| crystal | symmetry | system | method | remark | result | experiment |
|---|---|---|---|---|---|---|
| BaAu2SnTe4 | P-421c | - | Boltzmann equation in the hybrid HSE06 | - | fractional contribution of the wave-like channel to κph at T = 300 K (BTE, HSE06 force constants) 32.47 %; max-to-min anisotropy ratio of the phonon thermal conductivity at 300 K from HSE06 BTE calculations 2.02; lowest principal lattice thermal conductivity (LTC) at 300 K from an HSE06 phonon BTE calculation 0.17 W/(m K); mean relative phonon linewidth at 300 K (BTE, HSE06) 4.52 %; Tr(κph)/3 at 300 K at the HSE06 level 0.28 W/(m K) | - |
| YAuOSe | P21, #4 | - | DFT (r2SCAN) | - | calculated minimum vertical band gap in the presence of SOC 2.13 eV | - |
| GdAgTe2 | P-421m | - | r²SCAN+rVV10 | - | bulk modulus K 45 GPa | - |
| Au2ZnSiS2Te2 | C2 | - | PET-OMat-S (machine-learned potential) | - | bulk modulus K 37 GPa | - |
| Ag3ReO4Se | P213, #198 | - | DFT (r2SCAN) | - | volumetric mass density 6.22 g/cm^3; formation energy ΔEcp relative to the most competing phases 51 meV per atom; cohesive energy per atom 4.24 eV atom⁻¹ | - |
| WMoTeSe3 | P-6m2 | - | r²SCAN+rVV10 | - | energy separation ΔE to the next valence band 1.10 eV | - |
| Ga8As7N | F-43m, #216 | (111) slab, top layer 3 Ga, then 4 As and, on the other side, top layer Ga, then As3N | DFT (r2SCAN) | - | average surface energy 0.99 J m⁻²; mean direction-averaged surface stress (tensile positive) 1.3 N/m | - |
| Ga8As7P | F-43m, #216 | - | HSE06 + spin-orbit coupling | - | intrinsic carrier density at 900 K 2.7e+15 cm⁻³ | - |
| Ba(BrO3)2 | Fdd2 | - | DFT (r2SCAN) | - | energy separation ΔE to the next valence band 0.00 eV | - |
| Li3Al3(PO4)3(OH)2F | P1, #1 | - | DFT (r2SCAN) | - | energy above the convex hull 1 meV per atom; cohesive energy per atom 5.41 eV atom⁻¹; volumetric mass density 3.05 g/cm^3 | - |
| NaSnBrCl2 | P21/m | - | r²SCAN+rVV10 | - | principal EFG component Vzz at the Na site 1.15 ×10²¹ V/m²; EFG asymmetry (Na) 0.36; Na quadrupolar coupling magnitude 2.90 MHz; highest nuclear quadrupole resonance frequency of sodium 1.48 MHz; principal EFG component Vzz at the Sn site -10.6 ×10²¹ V/m²; EFG asymmetry (Sn) 0.59 | - |
| LaCuS2 | Pnma, #62 | - | hybrid DFT (HSE06) | - | calculated minimum vertical gap between the valence and conduction bands 2.68 eV; calculated fundamental gap including spin–orbit effects 2.63 eV | - |
| ZnSe (001) covered by Na | - | - | DFT (r2SCAN) | - | areal energy density of the interface -2.37 J m⁻² | - |
| SrLaNi8B2 | P6/mmm | - | DFT (r2SCAN) | - | unscreened Drude ħω_p 3.00 eV; minimum principal-axis bare plasma energy ħω_p,min 2.08 eV; position of the lowest plasmon resonance 11.26 eV; localised surface plasmon Q factor (−ε1/ε2) for 633 nm light 0.00; solar absorptance αs (opaque) 40 %; VLT (10 nm film) 21 % | - |
| CsNi(CN)2Br | I4/mmm | - | hybrid DFT (HSE06) | - | calculated E_gap 3.64 eV | - |
| Mn3Fe2Sn(PO4)6 | P1, #1 | - | r²SCAN+U | - | fractional change in magnetic moment per fractional change in volume 0.19; bulk modulus B 135 GPa | - |
| Ba2YTe3 | C2/m, #12 | - | r²SCAN+rVV10 | - | per-atom electron population of the occupied Ba(5p) states 6.0; mean energy of the filled barium 5p states measured from the Fermi level -14.70 eV; per-atom electron population of the occupied Y(4d) states 2.0; per-atom electron population of the occupied Te(5s) states 1.8; mean energy of the filled tellurium 5s states measured from the Fermi level -11.99 eV; per-atom electron population of the occupied Te(5p) states 5.1 | - |
| Sc2Ru3Si | P63/mmc, #194 | - | DFT (r2SCAN) | - | Bader volume averaged over Sc sites 10.7 Å3; Bader volume averaged over Ru sites 19.7 Å3; Bader volume averaged over Si sites 14.5 Å3 | - |
| ZrTiTe4 | P2/m, #10 | - | r²SCAN+D3(BJ) | - | lattice parameter along the a axis 6.614 Å; unit cell dimension b 3.886 Å; cell length c 6.741 Å | c = 6.55 Å (X-ray diffraction, on the paper's own axes) |
| CdZn4Se5 | I-4m2, #119 | missing Se atom (VSe), 4f position, fractional coordinates 0, 0.5, 0.06 | r²SCAN with HSE06 band edges | further charges may be stable | 0–0 transition energy for hole capture starting from charge state +1 1.17 eV; classical barrier height Eb for nonradiative h⁺ capture at q = +1 0.00 eV | - |
| V4Pt | C2/m, #12 | - | hybrid DFT (HSE06) | - | ΔHf -0.35 eV atom⁻¹ | - |
| K3ScPu2O9 | P-3m1 | - | DFT (r2SCAN) | - | ΔHf -2.71 eV atom⁻¹ | - |
| Mn2Zn2N | P4/mmm, #123 | - | PBEsol+SOC | - | DOS near EF (about ±0.2 eV) 0.630 states/eV per atom; highest spin moment of any atom 3.377 μ_B; largest orbital moment magnitude on any atom 0.022 μ_B | - |
| RbMnPuS3 | Cmcm, #63 | - | r²SCAN+rVV10 | - | ΔHf -1.67 eV atom⁻¹ | - |
| NdVGe3 | P63/mmc, #194 | - | DFT (r2SCAN) | - | mean combined spin moment of each V atom and the polarization it induces 1.49 μ_B | - |
| Mg2B | R3m, #160 | - | DFT (r2SCAN) | - | Drude plasma frequency 5.92 eV; √⟨v_F²⟩ 8.60 ×10⁵ m/s; ρ0λ product 13.1 ×10⁻¹⁶ Ω m²; min. plasma freq. 5.13 eV; largest principal plasma frequency 6.28 eV; resistivity–mean free path product along the best axis 12.0 ×10⁻¹⁶ Ω m² | - |
| La2NiPdP2 | P-6m2, #187 | - | DFT (r2SCAN) | - | principal EFG component Vzz at the La site -4.26 ×10²¹ V/m²; EFG asymmetry (La) 0.00; La quadrupolar coupling magnitude 21.2 MHz; highest nuclear quadrupole resonance frequency of lanthanum 4.54 MHz; principal EFG component Vzz at the Ni site 7.70 ×10²¹ V/m²; EFG asymmetry (Ni) 0.00 | - |
| Cs3Np3ZrSe8 | R-3m | - | r²SCAN+rVV10 shifted to the HSE06 gap | - | ordinary refractive index at 589 nm 2.17; refractive index nc at 589 nm 2.31 | - |
| CaIr4In2Sn4 | I-42m, #121 | - | DFT (r2SCAN) | - | imaginary part of the dielectric constant due to interband transitions at 0.5 eV 5.4; imaginary part of the dielectric constant due to interband transitions at 0.75 eV 6.0; imaginary part of the dielectric constant due to interband transitions at 1 eV 9.7; imaginary part of the dielectric constant due to interband transitions at 1.25 eV 11; imaginary part of the dielectric constant due to interband transitions at 1.5 eV 12; imaginary part of the dielectric constant due to interband transitions at 2 eV 13 | - |
| cubic copper nitride | - | -1.6% biaxial strain parallel to (110) | PET-OMAD-S+D3(BJ) (machine-learned potential) | - | ΔE vs. the undeformed cell 3.867 meV per atom; average in-plane stress (tensile positive) -3.064 GPa | - |
| Hf3TiN | C2/m, #12 | - | DFT (r2SCAN) | - | calculated fundamental gap including spin–orbit effects 0.00 eV | - |
| BaSr3Bi2O | I4mm, #107 | - | r²SCAN + spin-orbit coupling | The undoped crystal's own electrons and holes change the coefficient by 10 μV/K or more up to 10¹⁹ per cm³ at 900 K, and the second set's often at heavier doping and lower temperature too. Those values hang on the gap, and on giving electrons and holes the same relaxation time. r2SCAN usually makes a gap too narrow. HSE06 gives these bands a gap of 0.68 eV | S (undoped, 300 K) 51 uV/K; S (undoped, 600 K) 18 uV/K; S (undoped, 900 K) 0 uV/K | - |